Simulation summary

Within r2SCAN+rVV10, Na2Zn2(C2O4)3·2H2O in P21/c is found to have a B/G ratio of 2.38, a longitudinal acoustic velocity of 4.56 km s⁻¹, a transverse wave speed cT of 2.37 km s⁻¹, a mean sound speed of 2.65 km s⁻¹, a θ_Debye of 357 K and a glass limit of κ_lat of 1.1 W/mK.

krautite MnHAsO4·H2O was studied in r2SCAN+U+rVV10, where its nearest-neighbour H–O distance equals 0.98 angstrom, its nearest-neighbour As–O distance equals 1.67 angstrom and its nearest-neighbour Mn–O distance equals 2.10 angstrom.

K2Cu3RuF12 in R-3m was studied in r2SCAN+U, where its magnetic polarization J equals 0.13 T.

Within r2SCAN, ZnTaTi2 in P4/mmm is found to have an imaginary part of the interband dielectric function at 3 eV of 16 and an imaginary part of the interband dielectric function at 5 eV of 9.4.

Within HSE06, a random solid solution of ZrSe0.333S2.667 in P21/m is found to have a theoretical band gap with SOC of 1.93 eV, a theoretical lowest direct bandgap of 1.98 eV and a theoretical band gap bowing parameter of 0.21 eV.

Within HSE06, corrected for spin-orbit coupling, MgAgAs-type PdErSb (remark: 4f levels left out) is found to have a theoretical band-gap energy of 0.36 eV. When it is measured, the band gap is 0.28 eV (polycrystal, Arrhenius slope of high-temperature resistivity).

B2 NiAl in Pm-3m (+6.75% shear strain between [001] and [110]) was studied in optB88-vdW, where its lowest Γ-point phonon frequency excluding acoustic modes (imaginary reported as negative) equals 234.2 cm⁻¹.

SnZnNi14 in P4/mmm was studied in r2SCAN, where its on-site magnetic moment m_Zn equals -0.03 μB.